{"compound": "HCl3", "space_group": "P-1", "method": "HSE06 hybrid DFT", "calculated smallest valence-to-conduction band separation at the same k-point [eV]": 4.13, "calculated energy gap including spin-orbit interaction [eV]": 4.02}
{"compound": "Y2Te4SO14", "space_group": "P-1", "method": "HSE06 hybrid DFT", "calculated smallest valence-to-conduction band separation at the same k-point [eV]": 4.93, "calculated energy gap including spin-orbit interaction [eV]": 4.87, "calculated lowest direct bandgap including spin-orbit interaction [eV]": 4.87}
{"compound": "NaNi2(SeO4)2(OH)·H2O", "space_group": "Cm", "method": "HSE06 hybrid DFT", "calculated smallest valence-to-conduction band separation at the same k-point [eV]": 4.69}
{"compound": "V2Ca3O8", "space_group": "R-3m", "method": "HSE06 hybrid DFT", "calculated smallest valence-to-conduction band separation at the same k-point [eV]": 5.28, "calculated energy gap including spin-orbit interaction [eV]": 5.04, "experimental value": "V2Ca3O8 (R3c): optical gap 3.5 eV (fundamental absorption boundary, optical absorption); V2Ca3O8 (R3c): optical gap 3.55 eV (powder, UV-vis diffuse reflectance onset)"}
{"compound": "Ta2O3Cl3", "space_group": "Cmmm", "method": "HSE06 hybrid DFT", "calculated smallest valence-to-conduction band separation at the same k-point [eV]": 0.87, "D_calc [g/cm³]": 4.34}
{"compound": "PtSrGeO5", "space_group": "C2/c", "method": "HSE06 hybrid DFT", "calculated smallest valence-to-conduction band separation at the same k-point [eV]": 1.82, "calculated energy gap including spin-orbit interaction [eV]": 1.91, "calculated lowest direct bandgap including spin-orbit interaction [eV]": 1.95}
{"compound": "TbPmS3", "space_group": "Pnma", "method": "r2SCAN meta-GGA", "remark": "4f levels left out", "calculated smallest valence-to-conduction band separation at the same k-point [eV]": 1.06}
{"compound": "TlCsHI3", "space_group": "Cmcm", "method": "r²SCAN+rVV10", "calculated smallest valence-to-conduction band separation at the same k-point [eV]": 2.89, "calculated energy gap including spin-orbit interaction [eV]": 2.64}
{"compound": "MgRb4H6", "space_group": "P4/mnc", "method": "HSE06 hybrid DFT", "calculated smallest valence-to-conduction band separation at the same k-point [eV]": 3.18, "calculated energy gap including spin-orbit interaction [eV]": 3.11}
{"compound": "Zn2CsBr5", "space_group": "P2_1/m", "method": "HSE06 hybrid DFT", "calculated smallest valence-to-conduction band separation at the same k-point [eV]": 4.51, "calculated energy gap including spin-orbit interaction [eV]": 4.37, "calculated lowest direct bandgap including spin-orbit interaction [eV]": 4.37}
{"compound": "Al2MgO4", "space_group": "R3m", "method": "HSE06 hybrid DFT", "calculated smallest valence-to-conduction band separation at the same k-point [eV]": 6.49, "calculated energy gap including spin-orbit interaction [eV]": 6.48}
{"compound": "InMnO3", "space_group": "R3m", "method": "HSE06 hybrid DFT", "calculated smallest valence-to-conduction band separation at the same k-point [eV]": 2.64}
{"compound": "TiNa6Br8", "space_group": "R-3m", "method": "HSE06 hybrid DFT", "calculated smallest valence-to-conduction band separation at the same k-point [eV]": 2.98}
{"compound": "NpMgLi2S4", "space_group": "P2/m", "method": "HSE06 hybrid DFT", "calculated smallest valence-to-conduction band separation at the same k-point [eV]": 2.57}
{"compound": "wolframite-type MoMnO4", "method": "r²SCAN+U", "calculated smallest valence-to-conduction band separation at the same k-point [eV]": 1.92}
{"compound": "NaInSn3Ge2", "space_group": "C2", "method": "HSE06 hybrid DFT", "calculated smallest valence-to-conduction band separation at the same k-point [eV]": 0.83}
{"compound": "As2TeSe2", "space_group": "C2/m", "method": "HSE06 hybrid DFT", "calculated smallest valence-to-conduction band separation at the same k-point [eV]": 1.27, "calculated energy gap including spin-orbit interaction [eV]": 1.06, "experimental value": "As2TeSe2 (amorphous): optical gap 1.0 eV (298 K, glass; edge at 15% transmission, 0.178 cm thick (absorption about 8 cm-1), optical transmission)"}
{"compound": "Cd2SiTe4", "space_group": "I-42m", "method": "HSE06 hybrid DFT", "calculated smallest valence-to-conduction band separation at the same k-point [eV]": 2.45}
{"compound": "CoPO4", "space_group": "P21/c", "method": "HSE06 hybrid DFT", "calculated smallest valence-to-conduction band separation at the same k-point [eV]": 3.00}
{"compound": "Nb4ZnSe8", "space_group": "F-43m", "method": "HSE06 hybrid DFT", "calculated smallest valence-to-conduction band separation at the same k-point [eV]": 0.60}
{"compound": "Sm3Si2O8Cl", "space_group": "Pnma", "method": "HSE06 hybrid DFT", "remark": "4f levels left out", "calculated smallest valence-to-conduction band separation at the same k-point [eV]": 6.22}
{"compound": "LaSrSbTe", "space_group": "R3m", "method": "HSE06 hybrid DFT", "calculated smallest valence-to-conduction band separation at the same k-point [eV]": 1.46, "calculated energy gap including spin-orbit interaction [eV]": 0.68, "calculated lowest direct bandgap including spin-orbit interaction [eV]": 1.34}
{"compound": "SnRu4Ti2Ge", "space_group": "I4_1/amd", "method": "HSE06 hybrid DFT", "calculated smallest valence-to-conduction band separation at the same k-point [eV]": 0.72, "calculated energy gap including spin-orbit interaction [eV]": 0.72}
{"compound": "Cu3OF5", "space_group": "P1", "method": "HSE06 hybrid DFT", "calculated smallest valence-to-conduction band separation at the same k-point [eV]": 1.52}
{"compound": "thio-LISICON Li4GeS4", "method": "HSE06 hybrid DFT", "calculated smallest valence-to-conduction band separation at the same k-point [eV]": 3.72, "experimental value": "band gap 4.13 eV (orthorhombic)"}
{"compound": "HgNH2Br", "space_group": "Pmma", "method": "HSE06 hybrid DFT", "calculated smallest valence-to-conduction band separation at the same k-point [eV]": 3.53}
{"compound": "Eu2W3O12", "space_group": "C2/c", "method": "HSE06 hybrid DFT", "calculated smallest valence-to-conduction band separation at the same k-point [eV]": 3.31}
{"compound": "UO2Br2·3H2O", "space_group": "P2_1/c", "method": "HSE06 hybrid DFT", "calculated smallest valence-to-conduction band separation at the same k-point [eV]": 3.36, "calculated energy gap including spin-orbit interaction [eV]": 3.03, "calculated lowest direct bandgap including spin-orbit interaction [eV]": 3.03}
{"compound": "Sn2NpTlCl8", "space_group": "P-1", "method": "HSE06 hybrid DFT", "calculated smallest valence-to-conduction band separation at the same k-point [eV]": 3.32}
{"compound": "HgBa2AsP", "space_group": "Cmc2_1", "method": "HSE06 hybrid DFT", "calculated smallest valence-to-conduction band separation at the same k-point [eV]": 0.72, "calculated energy gap including spin-orbit interaction [eV]": 0.70, "calculated lowest direct bandgap including spin-orbit interaction [eV]": 0.70}
{"compound": "C16H10ClCuN5O", "space_group": "P-1", "method": "HSE06 hybrid DFT", "calculated smallest valence-to-conduction band separation at the same k-point [eV]": 2.37}
{"compound": "Ca2TeI2", "space_group": "P-3m1", "method": "HSE06 hybrid DFT", "calculated smallest valence-to-conduction band separation at the same k-point [eV]": 4.12, "calculated energy gap including spin-orbit interaction [eV]": 3.04, "calculated lowest direct bandgap including spin-orbit interaction [eV]": 3.99}